DFT results

Formula; Symmetry; Functional; Result; lab value
Ta₂Ni₃B₂; Cmmm; r2SCAN; "energy above hull 111 meV/atom; cohesive energy 6.52 eV/atom; states at Fermi level 0.43 per eV per atom; unenhanced Sommerfeld coefficient 7.07 mJ/(mol K²); density 12.09 g/cm³; formation energy with spin-orbit coupling -0.484 eV/atom"; -
Ni₂RuPt₃; Cmmm; r2SCAN; "energy above hull 56 meV/atom; cohesive energy 5.49 eV/atom; states at Fermi level 1.07 per eV per atom; unenhanced Sommerfeld coefficient 15.12 mJ/(mol K²); density 16.37 g/cm³; formation energy with spin-orbit coupling -0.048 eV/atom"; -
Sr₃Ni₂Ga₃; Cmcm; r2SCAN; "energy above hull 74 meV/atom; cohesive energy 3.26 eV/atom; states at Fermi level 0.51 per eV per atom; unenhanced Sommerfeld coefficient 9.68 mJ/(mol K²); density 5.18 g/cm³"; -
ordered Ba₀.₅Ca₀.₅Ga₂; Immm; r2SCAN; "energy above hull 47 meV/atom; cohesive energy 3.12 eV/atom; states at Fermi level 0.42 per eV per atom; unenhanced Sommerfeld coefficient 3.00 mJ/(mol K²); density 4.83 g/cm³"; -
Ni₁₂Al₃Sn; P4/mmm; r2SCAN; "energy above hull 10 meV/atom; cohesive energy 4.71 eV/atom; states at Fermi level 0.56 per eV per atom; unenhanced Sommerfeld coefficient 21.3 mJ/(mol K²); density 8.25 g/cm³; formation energy with spin-orbit coupling -0.342 eV/atom"; -
Rh₃InSnS₂; R3̄m; r2SCAN; "energy above hull 16 meV/atom; cohesive energy 4.60 eV/atom; states at Fermi level 0.18 per eV per atom; unenhanced Sommerfeld coefficient 2.94 mJ/(mol K²); density 8.09 g/cm³; formation energy with spin-orbit coupling -0.608 eV/atom"; -
PtTe; Cmcm; r2SCAN; "energy above hull 109 meV/atom; cohesive energy 4.25 eV/atom; states at Fermi level 0.38 per eV per atom; unenhanced Sommerfeld coefficient 1.78 mJ/(mol K²); density 11.99 g/cm³; formation energy with spin-orbit coupling -0.236 eV/atom"; PtTe (R-3m): Sommerfeld coefficient = 3 mJ/(mol K²) (from 0.63 to 2.3 K, from the heat capacity, on a single crystal)
Ca₂Zn₃Ga₅; P4̄m2; r2SCAN; "energy above hull 33 meV/atom; cohesive energy 2.67 eV/atom; states at Fermi level 0.30 per eV per atom; unenhanced Sommerfeld coefficient 7.0 mJ/(mol K²); density 5.46 g/cm³"; -